Computed values

According to PET-OMAD-S (machine-learned potential), Al3Cu (space group P4/mmm) has a minimum optical phonon frequency ω_min at the Γ point (imaginary modes negative) of 99.78 1/cm, an average linear thermal expansion coefficient at 300 K of 18.33 ×10⁻⁶ K⁻¹, an α⊥c(300 K) of 33.19 ×10⁻⁶ K⁻¹, a CTE ∥ c at 300 K of -11.40 ×10⁻⁶ K⁻¹, a Gruneisen gamma at 300 K of 1.913 and a molar heat capacity at constant pressure and 300 K of 94.52 J/(mol K).
According to DFT (PBEsol), magnesium metasilicate ilmenite (MgSiO3) (pressurized to 12 GPa) has a minimum optical phonon frequency ω_min at the Γ point (imaginary modes negative) of 309.7 1/cm, an average linear thermal expansion coefficient at 300 K of 4.764 ×10⁻⁶ K⁻¹, a Gruneisen gamma at 300 K of 1.198, a molar heat capacity at constant pressure and 300 K of 76.30 J/(mol K) and an entropy (298.15 K) of 49.535 J/(mol K). In experiments on MgSiO3 (R-3) at ambient pressure, the linear thermal expansion coefficient is 8.13 10⁻⁶/K (298 to 876 K, X-ray cell volumes) and the heat capacity is 77 J/(mol K) (300 K, smoothed fit to three published calorimetric data sets). In experiments on MgSiO3 (akimotoite, R-3) at ambient pressure, the standard entropy is 54.013 J/(mol K) (298 K). In experiments on MgSiO3 (orthorhombic) at ambient pressure, the Grüneisen parameter is 0.926 (298 K, from measured expansion, bulk modulus and heat capacity).
At the PBEsol, harmonic level, Sn2ZnBeSb4 (space group I-4) shows a ratio of top to bottom frequency of the first phononic bandgap calculated with PBEsol (set to 1 when there is no gap) of 1.06, a ZPE (PBEsol) of 30.1 meV per atom, a phonon entropy at 298 K calculated with the PBEsol functional of 308.0 J/(mol K) and an isochoric heat capacity at T = 298 K from harmonic lattice dynamics (DFT-PBEsol) of 185.6 J/(mol K).
According to DFT (PBEsol), Heusler AlCu2Ti (pressurized to 8 GPa) has a minimum optical phonon frequency ω_min at the Γ point (imaginary modes negative) of 161.3 1/cm, an average linear thermal expansion coefficient at 300 K of 9.014 ×10⁻⁶ K⁻¹, a Gruneisen gamma at 300 K of 1.636, a molar heat capacity at constant pressure and 300 K of 92.72 J/(mol K) and an entropy (298.15 K) of 113.76 J/(mol K).